Simulation summary

Crystal, Space group, Case, Functional, Remark, Calculated bandgap energy [eV], measured
MnFeGe, P63/mmc, at 9 GPa, PBEsol, -, 0.00, -
β-SrBr2, Fm-3m, -, TASK, -, 6.79, -
C13H17ClN4O4, P21, -, HSE06, -, 4.38, -
Pb31PtSe32, P4/mmm, -, HSEsol, -, 0.26, -
LaSiB, P-6m2, -, r2SCAN, -, 0.00, -
UBiTe, P4/nmm, "(100) surface plane, 10.9 Å thick film", PBEsol+D4, -, 0.00, -
BiSb3Te6, P21/m, -, HSE06, -, 0.61, "BiSb3Te6 (alloy, R-3m): band gap 0.17 eV (FTIR absorption edge)"
Ti2WPd, P4/mmm, -, r2SCAN, -, 0.00, -
KTmCl4, C2/c, -, HSE06, 4f levels left out, 6.49, -
defect chalcopyrite cadmium indium telluride, -, using the r2SCAN-rVV10 relaxed structure, QSGW, -, 2.11, band gap 1.27 eV (optical absorption)
C12H8Cl2FeO4S8, P-1, -, HSE06, -, 0.65, -
Pd2P, Fm-3m, -, HSE06, -, 0.00, -
manganese, Cmcm, -, r2SCAN, -, 0.00, "Mn (P4132): band gap 0 eV (a metal, no gap)"
HfSnO4, Cmmm, -2.25% biaxial strain in the (100) plane, HSE06, -, 4.35, -
ordered Rb0.5K0.5N3, I422, -, rSCAN, -, 4.61, -
Ca2Bi2O2S3, C2/m, -, r2SCAN, -, 2.02, -